Simulation summary

At the DFT (r2SCAN) level, CsLiMgI4 (I-4) shows a calculated bandgap energy of 4.66 eV. At the GW (G0W0 from PBE) level, AlB3N4 (P3m1) shows a calculated bandgap energy of 5.05 eV. At the DFT (r2SCAN) level, FeGaO3 (Cm) shows a calculated bandgap energy of 1.49 eV. Experiment gives FeGaO3 (Pna21) a band gap of 2.7 eV (approximate value, photocatalyst powder). According to DFT (r2SCAN), Li5Mg2N3 (R-3m) has a calculated bandgap energy of 1.73 eV. At the hybrid DFT (HSE06) level, KGaGe (P63/mmc) shows a calculated bandgap energy of 0.68 eV. At the hybrid DFT (HSE06) level, AlF6RbSr (F-43m) shows a calculated bandgap energy of 9.01 eV. According to HSE06@PBE, AsBrCa2 (R-3m) has a calculated bandgap energy of 2.21 eV. According to hybrid DFT (HSE06), Cs3KHBr5 (P63/m) has a calculated bandgap energy of 5.70 eV. According to evGW0, perovskite barium tin oxide has a calculated bandgap energy of 3.18 eV. Experiment gives it a band gap of 3.1 eV (perovskite). According to hybrid DFT (HSE06), Na2HfF6 (P21/c) has a calculated bandgap energy of 9.30 eV. According to PBE0@PBE, w-boron nitride has a calculated bandgap energy of 7.28 eV. When BN (h-BN, P63/mmc) is measured, the band gap is 5.9 eV (approximate). According to DFT-PBEsol, Mg3Zn7Te10 (P-4m2) has a calculated bandgap energy of 1.43 eV. According to hybrid DFT (HSE06), BrOSW (C2) has a calculated bandgap energy of 1.57 eV. At the HSE06@PBE level, AlIn2N3 (P-3m1) shows a calculated bandgap energy of 2.15 eV. At the evGW0 level, BaGaHSn (P-3m1) shows a calculated bandgap energy of 0.53 eV. At the hybrid DFT (HSE06) level, YCuTe2 (P2/m) shows a calculated bandgap energy of 0.78 eV. In the lab, YCuTe2 (low-temperature trigonal, P-3m1) shows a band gap of 0.6 eV (ceramic). According to DFT (r2SCAN), B20 cobalt monosilicide (P213) has a calculated bandgap energy of 0.00 eV. According to DFT-PBEsol, TiP-type zirconium monoarsenide (+2.4% (0001) biaxial strain) has a calculated bandgap energy of 0.00 eV. As measured, unstrained ZrAs (P63/mmc) has a band gap of 0 eV (metallic, no gap). At the DFT (LDA) level, Ga2PAs (P-4m2) shows a calculated bandgap energy of 1.08 eV. Experimentally, GaP0.5As0.5 (alloy, F-43m) has a band gap of 2.05 eV. According to DFT (r2SCAN), VSb2 (vanadium diantimonide) (I4/mcm) has a calculated bandgap energy of 0.00 eV. According to DFT-PBE, Pt3Au (Pm-3m) has a calculated bandgap energy of 0.00 eV. At the HSE06@PBE level, CaCl4Pb (R-3m) (1:1 superlattice) shows a calculated bandgap energy of 5.15 eV. At the hybrid DFT (HSE06) level, Li2TiO3 (lithium metatitanate) (Cmc21) shows a calculated bandgap energy of 5.79 eV. At the hybrid DFT (HSE06) level, LiNaS2Zn (P3m1) shows a calculated bandgap energy of 3.11 eV. Experiment gives LiNaS2Zn (alloy, P-3m1) a band gap of 3.41 eV (UV-Vis transmission). According to GW (G0W0 from PBE), CdSe2Zn (P-4m2) (at 6 GPa) has a calculated bandgap energy of 1.88 eV. In experiments on CdSe2Zn (alloy, F-43m) at ambient pressure, the band gap is 2.1 eV (experimental value quoted from Adachi's 2009 compilation). According to optB86b-vdW, TlSbS2 (thallium antimony disulfide) (C2/c) has a calculated bandgap energy of 0.82 eV. As measured, TlSbS2 (P-1) has a band gap of 1.67 eV (direct). At the hybrid DFT (HSE06) level, Ba2P7Te (C2/m) shows a calculated bandgap energy of 1.82 eV. At the mBJ level, AlBN2 (P3m1) (-1.2% (10-10) biaxial strain) shows a calculated bandgap energy of 5.73 eV. At the DFT-PBE level, C14GePb (Imm2) shows a calculated bandgap energy of 0.00 eV. According to PW91, TiCoAg2 (P4mm) has a calculated bandgap energy of 0.00 eV. At the r2SCANh level, PtSi39 (I-4) shows a calculated bandgap energy of 0.62 eV. At the hybrid DFT (HSE06) level, NaBF4 (sodium fluoborate) (P6222) shows a calculated bandgap energy of 10.11 eV.